- DyIr3Si2 (Imma): r2SCAN atomic volume 16 Å3/atom
- Ca2MgP2 (Cmc21): r2SCAN specific heat at constant volume at 298 K 0.680 J/g·K
- RhCo (I41/amd), (100) surface plane, film thickness 3.6 Å: LDA calculated bandgap energy 0.0 eV
- Hf2ZnGe2 (C2/m): r2SCAN density of electronic states at εF 0.21 per eV per atom
- La2Ir3PdAl4 (P-4m2), neutral palladium on the lanthanum site (Pd_La), 40-site supercell: PBEsol electronic DOS in a window of about ±0.4 eV centered on the Fermi energy 0.551 states/eV per atom
- CsBi (P21/c): r²SCAN+SOC r2SCAN Eg w/ SOC 0.40 eV
- ScAuSi (F-43m): r2SCAN E_form -0.6 eV/atom
- Hf4O (Cmce): r2SCAN E_form -1.2 eV/atom
- BaSr6Mg2 (C2/m): r2SCAN 11 component of the elastic stiffness tensor in Voigt notation 20.4 GPa, 12 component of the elastic stiffness tensor in Voigt notation 8.0 GPa, 13 component of the elastic stiffness tensor in Voigt notation 8.2 GPa, 22 component of the elastic stiffness tensor in Voigt notation 24.5 GPa, 23 component of the elastic stiffness tensor in Voigt notation 9.4 GPa, 33 component of the elastic stiffness tensor in Voigt notation 24.1 GPa
- Ru2NiGa2 (I4mm), using the Ru2NiAl2 cell parameters: r2SCAN average nearest-neighbour interatomic distance 2.529 Å, average first-shell bond length around the Ga site 2.655 Å
- SrGd2O4 (Fd-3m): r2SCAN 11 component of the elastic stiffness tensor in Voigt notation 143 GPa, 12 component of the elastic stiffness tensor in Voigt notation 94.7 GPa, 44 component of the elastic stiffness tensor in Voigt notation 52.8 GPa
- MnInAlS4 (I-4): r2SCAN magnetization M 0.0 μB/atom
- K3NO4 (Pnma), conduction electrons: r²SCAN+SOC (S²σ/τ)_max at T = 300 K 3.1 ×10¹⁰ W/(m K² s), (S²σ/τ)_max at T = 600 K 8.5 ×10¹⁰ W/(m K² s), (S²σ/τ)_max at T = 900 K 14 ×10¹⁰ W/(m K² s)
- FrAgPaS3 (Cmcm): r²SCAN+rVV10 energy above the hull (EAH) 48 meV/atom, density ρ 6.42 g/cm3, heat of formation with spin-orbit effects included -1.459 eV/atom
- rhombohedral RbSmS2(10-11) on top of rhombohedral Sb2Te3(0001), fit 2: r²SCAN+rVV10 work per unit area to separate the interface into two free surfaces 0.205 J/m2, shortest film–substrate distance 3.42 Å, interfacial dipole -0.709 eV
- cubic SrHg(110) on top of body-centered cubic W(110): r²SCAN+rVV10 work per unit area to separate the interface into two free surfaces 2.28 J/m2, shortest film–substrate distance 2.86 Å, Φ(SrHg) − Φ(W) -2.04 eV
- SrCa5O6 (C2/m), -1.5% biaxial strain in the (001) plane: HISS calculated bandgap energy 6.0 eV
- Na4MoO5 (I4): r2SCAN energy above the hull (EAH) 6 meV/atom, cohesive energy 4.47 eV/atom, density ρ 3.59 g/cm3
- AgTcCl4 (P-1): r²SCAN+rVV10 effective mass of electrons in the layer plane 10 mₑ, electron DOS effective mass 12 mₑ, effective density of states in the conduction band at 300 K 1e+21 per cm³, energy separation to the next conduction band of the same spin 0.00 eV, effective hole mass 6.3 mₑ, intralayer hole effective mass 5.4 mₑ
- HoCo4B4 (P42/nmc): r2SCAN average Bader volume of Ho 12.9 Å3, average Bader volume of Co 10.1 Å3, average Bader volume of B 8.1 Å3
- zinc-blende GaSb (F-43m), Be on Ga's site next to Te on Sb's site: HSE06 association energy for Fermi level at the valence band maximum (positive means attraction) 0.34 eV, association energy for Fermi level in the middle of the gap (positive means attraction) 0.34 eV, association energy for Fermi level at the conduction band minimum (positive means attraction) 0.34 eV, association energy for neutral pair from neutral constituents (positive means attraction) 1.10 eV
- PaMnCoSi2 (P4/nmm), (103) surface: r2SCAN work function φ 3.9 eV
- Cs2PtNpO6 (I4/mmm): HSE06 calculated smallest valence-to-conduction band separation at the same k-point 1.60 eV
- La4IrTe3 (Cmmm): r²SCAN+rVV10 reflectance (λ = 450 nm) 35 %, reflectance (λ = 550 nm) 31 %, reflectance (λ = 633 nm) 26 %, reflectance (λ = 650 nm) 25 %
- W2N3 (Cm), aluminum interstitial (Al_i): r2SCAN Al binding energy (one added atom) 1.15 eV, single-Al insertion potential 0.38 V, V(host + one Al atom) − V(host) 5.5 Å3, net cell magnetic moment change ΔM for one added Al atom 2.59 μB
- SrAl2Si2 (P-3m1): r2SCAN B0 64 GPa [measured: bulk modulus 64 GPa (alpha, trigonal CaAl2Si2-type, powder, 300 K, high-pressure synchrotron XRPD)]
- La4Si2O7S3 (I41/amd): r2SCAN rms displacement of La along c at 298 K 0.074 Å, rms thermal displacement of La atoms normal to the c axis at 298 K 0.080 Å, rms displacement of Si along c at 298 K 0.073 Å, rms thermal displacement of Si atoms normal to the c axis at 298 K 0.065 Å, rms displacement of O along c at 298 K 0.087 Å, rms thermal displacement of O atoms normal to the c axis at 298 K 0.093 Å
- Nb3W (Pm-3n): HSE06 minimum optical phonon frequency ω_min at the Γ point (imaginary modes negative) 86.84 cm-1
- TaVW2 (F-43m): r2SCAN shear modulus of elasticity 69.1 GPa, modulus of elasticity 190 GPa, Poisson coefficient 0.38, density ρ 15.9 g/cm3, bulk modulus of elasticity 256 GPa, universal anisotropy 0.33
- CaSc2O4 (Fd-3m), hydrogen interstitial (H_i), at the chemical potential limit most favorable to the defect: r²SCAN with HSE06 band edges defect formation energy at mid-gap 1.21 eV
- Rb2GaTiCl6 (C2/m): HSE06 calculated bandgap energy 2.8 eV
- W2CoPt (I4/mmm): r2SCAN average on-site plus induced spin moment μs per Co 0.83 μB